First-principles data

With HSE, we obtain for monoclinic BaGeAs₂O₈ (space group #12) a V/N of 14.2 Å³/atom.
With r²SCAN+rVV10, we obtain for trigonal CsGeSb (space group #156) a V/N of 35.4 Å³/atom.
Calculations on monoclinic SrIrSn₂ (space group #11) with r²SCAN yield a V/N of 25.9 Å³/atom.
Calculations on cubic Ce₃S₄ (space group #220) with r²SCAN yield a V/N of 23.4 Å³/atom.
Calculations on monoclinic La₄Al₄SeS (space group #12) with GGA-PBEsol yield a V/N of 25.2 Å³/atom.
With MEAM (force field), we obtain for tetragonal Mn₃Fe₄ (space group #107) a V/N of 12.1 Å³/atom.
Experiment gives Cu2MnIn (Fm-3m) a volume of 15.02 Å³/atom (diffraction). Calculations on cubic Cu₂MnIn (space group #225) with optB86b-vdW yield a V/N of 14.5 Å³/atom.
Calculations on cubic Sc₂IrIn (space group #225) with r²SCAN+rVV10 yield a V/N of 18.9 Å³/atom.
Calculations on trigonal Cs₈MnSn₈I₇O₄₈ (space group #149) with r²SCANh yield a V/N of 18.2 Å³/atom.
Calculations on monoclinic MgGaF₅ (space group #15) with GGA-PBEsol yield a V/N of 11.9 Å³/atom.
With GGA-PBEsol, we obtain for orthorhombic Ba₂SrAu (space group #59) a V/N of 44.3 Å³/atom.
With r²SCAN, we obtain for monoclinic Tm₄O₄(BO₃)Cl (space group #14) a V/N of 13.3 Å³/atom.
Calculations on tetragonal Mn₂FeSi₆ (space group #123) with r²SCAN yield a V/N of 12.6 Å³/atom.
Calculations on CaCu2ZnSi (space group Imm2) with r²SCAN yield a V/N of 16.8 Å³/atom.
Calculations on triclinic C₁₇H₁₂BrNO (space group #2) with r²SCAN+rVV10 yield a V/N of 10.0 Å³/atom.
Calculations on cubic Cr₆SnP (space group #200) with GGA-PBEsol yield a V/N of 12.1 Å³/atom.
With LDA, we obtain for tetragonal LaAg₂Ga₂ (space group #139) a V/N of 19.8 Å³/atom.
Calculations on rhombohedral CaMoF₆ (space group #148) with r²SCAN+U yield a V/N of 16.3 Å³/atom.
Calculations on monoclinic Ti₂PdNiSi₄ (space group #6) (-2.4% uniaxial strain along [010]) with r²SCAN yield a V/N of 13.7 Å³/atom.
Experiment gives Cs2AgVS4 (Fddd) a volume of 30.87 Å³/atom (diffraction). With vdW-DF2, we obtain for orthorhombic Cs₂AgVS₄ (space group #70) a V/N of 33.7 Å³/atom.
With r²SCAN, we obtain for orthorhombic Fe₂Ir₅Si (space group #55) (remark: not the ground state) a V/N of 13.6 Å³/atom.
With GGA-PBEsol, we obtain for tetragonal CaNbNO₂ (space group #99) a V/N of 13.4 Å³/atom.
Calculations on tetragonal CuAl₂AsSe₂ (space group #119) with r²SCAN+rVV10 yield a V/N of 21.8 Å³/atom.
With r²SCAN, we obtain for hexagonal V₃Rh₅Pd (space group #193) a V/N of 13.8 Å³/atom.
Calculations on tetragonal SrPtSn₂Ge (space group #107) with r²SCAN yield a V/N of 24.2 Å³/atom.
Calculations on monoclinic Ba₂Cu₂HfSe₃S₂ (space group #12) with SOGGA yield a V/N of 22.5 Å³/atom.
With GGA-PBEsol, we obtain for orthorhombic Cu₂GaAlSe₄ (space group #39) a V/N of 21.7 Å³/atom.
With GGA-PBEsol, we obtain for AgPtAu6 (space group I4/mmm) a V/N of 16.6 Å³/atom.
With r²SCAN, we obtain for tetragonal YScMnNiIr (space group #139) a V/N of 18.8 Å³/atom.
Experiment gives S (Fddd) a volume of 25.32 Å³/atom (diffraction). Calculations on orthorhombic S (space group #63) with HSE06+D3 yield a V/N of 25.8 Å³/atom.
Calculations on rhombohedral SrCaSSe (space group #160) with r²SCAN+D3(BJ)-ATM yield a V/N of 26.4 Å³/atom.
With r²SCAN, we obtain for orthorhombic BaCoN (space group #63) a V/N of 20.3 Å³/atom.